CaMgGe (P-62m, hexagonal) was studied in PET-OMat-S (machine-learned potential), where its volume equals 23.4 Å³ per atom.
Within MACE-MPA-0 (machine-learned potential), GePb3 (Pmmn, orthorhombic) is found to have a volume of 37.5 Å³ per atom.
Mg2NiCuGa4 (Amm2, orthorhombic) was studied in r²SCAN, where its volume equals 15.5 Å³ per atom.
Within PET-MAD-S 1.6+D3(BJ) (machine-learned potential), Ba2ZnP2 (Ibam, orthorhombic) is found to have a volume of 27.7 Å³ per atom.
RuSe2 (P63/mmc, hexagonal) was studied in optB88-vdW, where its volume equals 21.2 Å³ per atom. As measured, RuSe2 (Pa-3) has a volume of 17.42 Å³/atom (diffraction).
Within r2SCAN+SOC, HfAuCu4 (F-43m, cubic) is found to have a volume of 13.6 Å³ per atom.
zinc-blende BeSe was studied in DFT-LDA, where its volume equals 16.5 Å³ per atom.
Sr4MgAsP7 (Cm, monoclinic) was studied in r²SCAN, where its volume equals 25.1 Å³ per atom.